Values from experiment

compound & method & unit-cell volume \\
\hline
Li6PO5Br (F-43m, 52 atoms per cell, X-ray diffraction) & experiment & 571.2 Å³, or 10.98 Å³ per atom \\